1. Sc8ZrP6 in R-3, at 1.5 GPa: r²SCAN cell length a 6.441 Å, lattice parameter c 25.36 Å, volumetric mass density 3.481 g/cc, mean nearest-neighbour (NN) spacing 2.559 Å, average of the 6 shortest interatomic distances from the P site 2.592 Å
2. Hf2GaN in P63/mmc, uniaxial [1-100] strain of +1%: r²SCAN cell length a 3.227 Å, lattice parameter c 13.79 Å, volumetric mass density 11.84 g/cc, mean nearest-neighbour (NN) spacing 2.397 Å, minimum distance from Hf to its nearest neighbors 2.239 Å, distance from Hf to its farthest first-shell neighbor 2.253 Å
3. Ag6Cu in C2/m: r²SCAN cell length a 12.10 Å, cell parameter along the b axis 2.907 Å, lattice parameter c 6.999 Å, volumetric mass density 10.20 g/cc, mean nearest-neighbour (NN) spacing 2.773 Å, cell angle beta (conventional cell) 109.9 degrees
4. Ag3TeS3 in P21/m: r²SCAN cell length a 8.097 Å, cell parameter along the b axis 4.834 Å, lattice parameter c 8.428 Å
5. Sn2SSe in Cm: PBEsol cell length a 7.159 Å, cell parameter along the b axis 4.134 Å, lattice parameter c 7.152 Å, volumetric mass density 5.802 g/cc, mean nearest-neighbour (NN) spacing 2.888 Å, average distance between Se and its 6 nearest neighbours 2.963 Å
6. PbSi5Ge6 in P3m1, As substituting for Ge (site 2 of 6), 1 in 18: r²SCAN cell length a 3.980 Å, lattice parameter c 20.00 Å, mean dopant–neighbour distance over the 4 closest atoms 2.603 Å, lattice volume change on a per-atom basis 0.312 %
7. Ti4O5 in I4/m, +3% uniaxial strain along [001]: r²SCAN cell length a 6.560 Å, lattice parameter c 4.268 Å, volumetric mass density 4.909 g/cc, mean nearest-neighbour (NN) spacing 2.029 Å, minimum distance from O to its nearest neighbors 1.999 Å, distance from O to its farthest first-shell neighbor 2.142 Å; vs experimental value: unstrained Ti4O5 (tetragonal, I4/m): a = 6.632, c = 4.156 Å (phase stable below 720 C, X-ray diffraction)
8. zinc-blende BP in F-43m: r2SCAN+rVV10 cell length a 4.531 Å; vs experimental value: a = 4.54 Å (zincblende, 298 K)
9. Sc2C (discandium carbide) in P-3m1, under biaxial strain of -2.25% in the (0001) plane: r²SCAN cell length a 3.248 Å, lattice parameter c 5.684 Å, volumetric mass density 3.259 g/cc, mean nearest-neighbour (NN) spacing 2.251 Å, minimum distance from Sc to its nearest neighbors 2.251 Å, distance from Sc to its farthest first-shell neighbor 2.251 Å
10. GdScS3 in Pnma: HSEsol cell length a 7.008 Å, cell parameter along the b axis 9.409 Å, lattice parameter c 6.340 Å; vs experimental value: a = 7.036, b = 9.457, c = 6.383 Å (diffraction, on the paper's own axes)
11. In3GaS3Se3 in R3, -2% biaxial strain in the (0001) plane: r²SCAN cell length a 6.527 Å, lattice parameter c 18.25 Å, volumetric mass density 5.531 g/cc, mean nearest-neighbour (NN) spacing 2.543 Å, minimum distance from Se to its nearest neighbors 2.626 Å, distance from Se to its farthest first-shell neighbor 2.805 Å
12. CsLiGeF6 in P312: r²SCAN cell length a 5.155 Å, lattice parameter c 6.528 Å, volumetric mass density 3.608 g/cc, mean nearest-neighbour (NN) spacing 1.961 Å
13. YSc3Al2N6 in Cm, oxygen dopant on a nitrogen site (next to 1 Al and 5 Sc), dopant: O, 16.7%: r²SCAN cell length a 16.16 Å, cell parameter along the b axis 3.085 Å, lattice parameter c 5.537 Å, mean dopant–neighbour distance over the 6 closest atoms 2.269 Å, lattice volume change on a per-atom basis -0.042 %
14. LaTi2B2 in I4/mmm: r²SCAN cell length a 3.935 Å, lattice parameter c 11.12 Å, volumetric mass density 4.941 g/cc, mean nearest-neighbour (NN) spacing 2.473 Å
15. PbGe3Si14C2 in Pm, under biaxial strain of +2% in the (100) plane: r²SCAN cell length a 6.508 Å, cell parameter along the b axis 3.872 Å, lattice parameter c 16.03 Å, volumetric mass density 3.497 g/cc, mean nearest-neighbour (NN) spacing 2.254 Å, minimum distance from Ge to its nearest neighbors 2.244 Å
16. Sn3Si7 in Imm2: r²SCAN cell length a 4.047 Å, cell parameter along the b axis 4.091 Å, lattice parameter c 29.08 Å
17. CuAu-type NbIr, sodium dopant on an iridium site, 1 out of 16: r²SCAN cell length a 2.880 Å, lattice parameter c 3.863 Å, mean dopant–neighbour distance over the 12 closest atoms 2.908 Å, lattice volume change on a per-atom basis 1.128 %
18. CsInCl3 in I4/m: HSE06 cell length a 17.290 Å, lattice parameter c 11.178 Å
19. TaMoCN in P3m1, under biaxial strain of -1% in the (0001) plane: r²SCAN cell length a 2.906 Å, lattice parameter c 23.10 Å, volumetric mass density 11.91 g/cc, mean nearest-neighbour (NN) spacing 2.190 Å, minimum distance from N to its nearest neighbors 2.162 Å, distance from N to its farthest first-shell neighbor 2.249 Å
20. Na2CuAg3Cl6 in C2, under biaxial strain of -1.2% in the (100) plane: PBEsol cell length a 12.79 Å, cell parameter along the b axis 5.951 Å, lattice parameter c 8.046 Å, volumetric mass density 3.598 g/cc, mean nearest-neighbour (NN) spacing 2.449 Å, minimum distance from Na to its nearest neighbors 2.651 Å
21. K2TeBr4I2 in C2/m, under biaxial strain of -2% in the (010) plane: HSE06 cell length a 13.40 Å, cell parameter along the b axis 7.917 Å, lattice parameter c 7.872 Å, volumetric mass density 3.737 g/cc, mean nearest-neighbour (NN) spacing 2.915 Å, minimum distance from Te to its nearest neighbors 2.707 Å
22. FeSi-type osmium monosilicide in P213: r²SCAN cell length a 4.758 Å; vs experimental value: a = 4.728 Å (powder)
23. Ir2ZnGa in Fm-3m: r²SCAN cell length a 6.017 Å
24. In3Al4P4Sb3 in R3m: r²SCAN cell length a 4.176 Å, lattice parameter c 72.97 Å, volumetric mass density 4.257 g/cc, mean nearest-neighbour (NN) spacing 2.524 Å